Calculated properties

calcium platinum aluminum silicide (Ca2Pt7AlSi3) (space group No. 119) was studied in r²SCAN, where its Re(ε) at 633 nm equals -0.98 and its imaginary dielectric function ε2(633 nm) equals 26.

Within r²SCAN, Y3Cu8In intermetallic (space group No. 160) is found to have a L* of 79, a redness (a*) of 1, a CIE b* of -2 and a CIE 1976 a,b chroma of 2.

The (010) facet of Ti3CO2 (space group No. 70) was studied in RPBE (remark: on (010), next to Ti), where its RPBE energy barrier for N2 dissociation from the molecularly adsorbed state equals 0.52 eV and its E_ads(dissociated N2, adjacent fragments, RPBE) equals -1.39 eV.

Within HSE06, Ag2GeS3 (space group No. 9) is found to have a calculated minimum direct energy gap of 1.54 eV and a calculated band gap with SOC of 1.53 eV. When Ag2GeS3 (Cmc21) is measured, the smallest direct gap is 2.13 eV (powder, UV-vis diffuse reflectance) and the band gap is 2.04 eV (powder, UV-vis diffuse reflectance).

potassium indium fluoride (K5In3F14) (space group No. 128) was studied in r²SCAN shifted to the HSE06 gap, where its zero-frequency electronic refractive index equals 1.42, its ion-clamped dielectric constant equals 2.02, its optical constant n at 589 nm equals 1.43, its double refraction at long wavelengths equals 0.002, its Δn(589 nm) equals 0.003 and its Abbe no. equals 86.

Within r²SCAN, lanthanum tungsten chromium carbide (La2WCrC3) (space group No. 8) is found to have a product of resistivity and electron mean free path along the least favourable axis of 48.1 ×10⁻¹⁶ Ω m².

rubidium iridium oxide (Rb4IrO4) (space group No. 12) was studied in r²SCAN, where its electron effective mass equals 11.00 m_0.

Within r²SCAN, V2Ir9Pt intermetallic (space group No. 123) is found to have a ħω_p of 5.06 eV, an rms Fermi velocity ⟨v_F²⟩^(1/2) of 4.24 ×10⁵ m/s, an electrical resistivity times electron MFP of 9.30 ×10⁻¹⁶ Ω m², a minimum plasma frequency of 3.68 eV, a largest principal plasma frequency of 5.62 eV and a figure of merit ρλ along the optimal transport axis of 7.66 ×10⁻¹⁶ Ω m².

Within r²SCAN+rVV10, KCrO3(IO3) (space group No. 14) is found to have a hole effective mass along b of 9.7 m_0, a hole band mass in a direction inclined at 11° to [100] of 18 m_0 and a hole effective mass at 11 degrees from the direction perpendicular to the ab plane of 30 m_0.

Within r²SCAN, MgTe6O13 (space group No. 148) (calculated at 600 K) is found to have a lattice thermal conductivity κL in the a direction of 1.2 W/(m·K), a phonon thermal conductivity along b of 1.2 W/(m·K) and a LTC along the c-axis of 1.0 W/(m·K).

A random solid solution of Mn0.5Ti0.5B (space group No. 62) was studied in r²SCAN, where its average sphere-integrated spin moment magnitude per Mn atom equals 2.41 μ_B and its average sphere-integrated spin moment magnitude per Ti atom equals 0.22 μ_B.

Ba3CaPa2O9 (space group P-3m1) was studied in r²SCAN shifted to the HSE06 gap, where its n(E ⊥ c) at 589 nm equals 1.95 and its index of refraction along c at a wavelength of 589 nm equals 1.96.